Simulation summary

According to r2SCAN, PtAg₃ (space group Pm3̄m, cubic) has a volume of 16.6 Å³/atom.
At the a hybrid's calculation of manganese's light (HSE06 ΔSCF on r2SCAN+U's structure, scaled to measurement) level, MgCl₂ (space group I4̄2d, tetragonal) shows an energy of Mn²⁺'s emission of 2.32 eV.
At the MACE-MPA-0 (machine-learned potential) level, Ti₂CuGa (space group I4/mmm, tetragonal) shows a volume of 15.2 Å³/atom.
At the r2SCAN level, YCo4Cu (space group P-6m2) shows a largest atomic moment of 1.78 μB, a magnetisation of 0.83 T, a size of the spin polarisation at Fermi level of 65 % and a lead of parallel spins over the best other order of 59 meV per magnetic atom.
According to PBE+D3(BJ), an ultrathin sheet of HfPtSSe₃ (space group Cm, monoclinic) (1L) has a cleavage energy of 0.49 J/m2.
According to r2SCAN+rVV10, ordered AgSn₀.₅Ge₀.₅Se₂ (space group I222, orthorhombic) has a net magnetic moment of 0.00 μB/atom.
According to r2SCAN, Sc₂HfFe₆ (space group I4₁/amd, tetragonal) has a formation energy of -0.21 eV/atom.
At the r2SCAN level, TaMoN₂ (space group P6̄m2, hexagonal) shows a lowest optical phonon at the zone centre (negative if imaginary) of 155.9 cm⁻¹.
At the PBE level, Fe3AuN (space group Pm-3m) shows a volume of 11.7 Å³/atom.
At the r2SCAN level, GdWB (space group P-62m) shows a formation energy of 0.32 eV/atom.
According to r2SCAN, LiMg₂Zr (space group P4/mmm, tetragonal) (remark: the magnetic order is undecided) has a largest atomic moment of 0.59 μB, a magnetisation of 0.12 T, a size of the spin polarisation at Fermi level of 3 % and a lead of parallel spins over the best other order of 2.5 meV per magnetic atom.
According to the study of a defect (r2SCAN, against HSE06's band edges, with one trapped carrier's self-interaction removed), Be on Al's site in wurtzite AlN (space group P63mc) has a peak energy of the acceptor's emission of 3.14 eV and a defect's formation energy in mid-gap, under the growth that favours it of 0.98 eV.